Simulation summary

half-Heusler MgPtSb by LAK -> atomic volume 21.3 Å^3/atom
Cd₂In₃O₁₂Sn₃ (R3) by DFT-PBEsol -> atomic volume 13.0 Å^3/atom
NTa₂Zr (P4/nmm) by DFT-r2SCAN -> atomic volume 15.4 Å^3/atom
marcasite CrSb₂ by HSEsol -> atomic volume 22.7 Å^3/atom [experiment: volume 22.59 Å³/atom (diffraction)]
L12 Au₃Pd (Pm3̄m) by OFR2 -> atomic volume 16.5 Å^3/atom
Mg2HgO3 (R-3m) by r²SCAN+rVV10 -> atomic volume 11.7 Å^3/atom
SrAg3In6 (P21/m) by DFT-r2SCAN -> atomic volume 24.0 Å^3/atom
B₄CrMg (Pbam) by DFT-r2SCAN -> atomic volume 9.0 Å^3/atom
olivine-type CaGeMgO₄ by r²SCAN+rVV10 -> atomic volume 12.7 Å^3/atom
PtS₆SnTi (R3), +1.2% biaxial strain in the (0001) plane by r²SCAN+D3(BJ) -> atomic volume 21.0 Å^3/atom
Cs2CuNbSe4 (Fddd) by AM05 -> atomic volume 34.4 Å^3/atom [experiment: volume 33.39 Å³/atom (293 K, diffraction)]
CoAl2 (Fd-3m) by DFT-r2SCAN -> atomic volume 13.0 Å^3/atom
Li₈Nb₇O₂₄Ta (R3) by DFT-r2SCAN -> atomic volume 10.6 Å^3/atom
KO₂₅P₆Si₂Ti₃ (P3̄1c) by r²SCAN+U -> atomic volume 13.9 Å^3/atom [experiment: volume 13.62 Å³/atom (diffraction)]
Ge₂HfMoNb₂ (I4mm) by DFT-r2SCAN -> atomic volume 17.4 Å^3/atom
AgBO₁₄S₄ (P2₁/c) by DFT-r2SCAN -> atomic volume 14.5 Å^3/atom